Simulation summary

In experiments on TiAl (δ), the standard entropy is 52.3 J/(mol K) (298 K). In experiments on TiAl (L1_0, P4/mmm), the linear thermal expansion coefficient is 11 10⁻⁶/K. When gamma-TiAl in P4/mmm is calculated with PBEsol, the lowest optical phonon at the zone centre (negative if imaginary) is 270.8 cm⁻¹, the mean linear thermal expansion coefficient at 300 K is 9.211 10⁻⁶/K, the mean Grüneisen parameter at 300 K is 1.388, the heat capacity at constant pressure at 300 K is 46.12 J/(mol K) and the entropy at 298.15 K is 48.26 J/(mol K).
When Ni₃MnO₄ in No. 166 is calculated with PET-OMat, quasi-harmonic to first order, at constant pressure (on a structure that the potential relaxed and DFT didn't), the heat capacity at constant pressure at 300 K by a learned potential is 170.4 J/(mol K).
When PrNi₄In in No. 216 is calculated with a learned potential, quasi-harmonic to first order, at constant pressure, without any electrons' part, on a structure that the potential relaxed and DFT didn't, the heat capacity at constant pressure at 300 K by a learned potential is 145.8 J/(mol K).
Experiment gives BN (hexagonal, P63/mmc) a heat capacity of 19.7 J/(mol K) (298 K). Experiment gives BN (phase not stated) a standard entropy of 14.8 J/(mol K) (298 K). We ran r2SCAN+D4, harmonic on BN (boron nitride) in No. 71 and found that its ratio of the lowest phonon gap's upper edge to its lower (1 if there is no gap) by r2SCAN is 1, its zero-point energy by r2SCAN is 153.6 meV per atom, its vibrational entropy at 298 K by r2SCAN is 9.4 J/(mol K) and its harmonic heat capacity at 298 K by r2SCAN is 18.4 J/(mol K).
As measured, Nb (Im-3m) at ambient pressure has a Grüneisen parameter of 1.59 (298 K, ultrasonic bulk modulus with handbook expansion and heat capacity) and a heat capacity of 25.1 J/(mol K) (300 K). As measured, Nb (bcc, Im-3m) at ambient pressure has a linear thermal expansion coefficient of 7.1 10⁻⁶/K (291 to 373 K, 99.92% pure) and a standard entropy of 36.4 J/(mol K) (298.15 K). We ran PBE on Nb (columbium) (under 6 GPa) and found that its mean linear thermal expansion coefficient at 300 K is 6.585 10⁻⁶/K, its mean Grüneisen parameter at 300 K is 1.602, its heat capacity at constant pressure at 300 K is 25.01 J/(mol K) and its entropy at 298.15 K is 35.10 J/(mol K).
When antifluorite Li2Te in Fm-3m is calculated with PET-OMAD-S (machine-learned potential), the mean linear thermal expansion coefficient at 300 K is 19.16 10⁻⁶/K, the mean Grüneisen parameter at 300 K is 0.884, the heat capacity at constant pressure at 300 K is 68.76 J/(mol K) and the entropy at 298.15 K is 93.51 J/(mol K).
When HgTe (F-43m) is measured, the Grüneisen parameter is 0.46 (high-temperature value, thermal expansion), the heat capacity is 53.8 J/(mol K) (300 K) and the standard entropy is 27 cal/(mol K) (298 K). When HgTe (mercury(II) telluride) in No. 216 is calculated with PBEsol, the mean Grüneisen parameter at 300 K is 0.540, the heat capacity at constant pressure at 300 K is 49.10 J/(mol K) and the entropy at 298.15 K is 106.40 J/(mol K).
When LaMg2Ag2 in I4/mmm is calculated with PET-MAD, quasi-harmonic to first order, at constant pressure (on a structure that the potential relaxed and DFT didn't), the heat capacity at constant pressure at 300 K by a learned potential is 122.5 J/(mol K).